At the r2SCAN level, Ta4Nb3 (space group P6/mmm) (-3.6% biaxial strain in the (0001) plane) shows a volume of 17.6 Å³/atom. At the r²SCAN+D3(BJ) level, InSH (space group Pm, no. 6) (-1% strain applied along the [001] axis) shows a volume of 22.1 Å³/atom. Experimentally, C12H4N2S2 (P-1) has a volume of 12.47 Å³/atom (150 K, diffraction). According to HSE06+D3, C12H4N2S2 (space group P-1, no. 2) has a volume of 12.9 Å³/atom. At the r²SCAN+U level, Li4NiFe3(PO4)4 (space group Pm) shows a volume of 10.2 Å³/atom. According to r²SCAN+rVV10, RaThP2 (space group R-3m) has a volume of 30.9 Å³/atom. When unstrained AuMg (Pm-3m) is measured, the volume is 17.48 Å³/atom (diffraction). According to MACE-MPA-0 (machine-learned potential), B2 AuMg (space group Pm-3m, no. 221) ((001) in-plane biaxial strain of +0.75%) has a volume of 18.1 Å³/atom. According to r2SCAN, Zr2NiSb (space group P21/m, no. 11) has a volume of 19.8 Å³/atom. At the r²SCAN+rVV10 level, CdSe (space group P63mc) shows a volume of 28.4 Å³/atom. According to r2SCAN, Sc2MgO (space group R-3m, no. 166) has a volume of 17.2 Å³/atom. According to r2SCAN, TaW2Si6 (space group C222, no. 21) has a volume of 13.7 Å³/atom. At the PBEsol level, Hf3TaC4 (space group I4/mmm, no. 139) shows a volume of 11.8 Å³/atom. According to r²SCAN+U, Rb2HgNpCl6 (space group R3, no. 146) has a volume of 40.8 Å³/atom. According to r²SCANh, tetraindium triselenide (In4Se3) (space group Pnnm, no. 58) has a volume of 28.7 Å³/atom. According to rev-vdW-DF2, Ge2Ga2S5 (space group P-3m1, no. 164) ((0001) in-plane biaxial strain of -3.6%) has a volume of 18.5 Å³/atom. According to SevenNet-0 (machine-learned potential), HfZrFeNi (space group Amm2) has a volume of 16.3 Å³/atom. According to r2SCAN, Ru2RhCo2Al5 (space group Pm, no. 6) has a volume of 12.5 Å³/atom. According to PET-OMAD-S (machine-learned potential), Na3LaCl6 (space group R-3, no. 148) has a volume of 28.3 Å³/atom. According to r²SCAN+SOC, ZrVAl2 (space group P4/mmm) has a volume of 16.6 Å³/atom. According to r2SCAN, VPt2Zn (space group P4/mmm, no. 123) has a volume of 14.3 Å³/atom. At the r2SCAN level, Ba3Ga2O6 (space group I4/mmm) shows a volume of 15.4 Å³/atom. At the r2SCAN level, Nb2MnCo3 (space group P63/mmc, no. 194) shows a volume of 13.2 Å³/atom. At the r²SCAN+U level, CsMo2O2(PO4)(P2O7) (space group P21) shows a volume of 15.7 Å³/atom. At the r²SCAN+rVV10 level, K3Tl4I8 (space group C2/m, no. 12) shows a volume of 44.5 Å³/atom. According to HSE06, Cu2Ni3Sn2 (space group R-3m, no. 166) has a volume of 13.9 Å³/atom. At the PBEsol level, Y2AgAuTe (space group Amm2, no. 38) shows a volume of 25.6 Å³/atom. In the lab, TlPbI3 (Cmcm) shows a volume of 40.81 Å³/atom (diffraction). At the SCAN level, thallium lead triiodide (TlPbI3) (space group Cmcm, no. 63) shows a volume of 41.5 Å³/atom. According to r2SCAN, LaMgAl (space group P63mc, no. 186) has a volume of 27.2 Å³/atom. According to GAM, CaCu2Al3 (space group P6/mmm, no. 191) has a volume of 16.8 Å³/atom. According to r²SCAN+rVV10, Li2CuSbS4 (space group I-42m) has a volume of 20.3 Å³/atom. At the r²SCAN+rVV10 level, FeTiAsSe2 (space group P21/m, no. 11) shows a volume of 19.0 Å³/atom. According to r2SCAN, Y2Ni3CuAl4 (space group P-4m2, no. 115) has a volume of 16.5 Å³/atom. At the r2SCAN level, CuSi2 (space group Fm-3m, no. 225) shows a volume of 14.7 Å³/atom.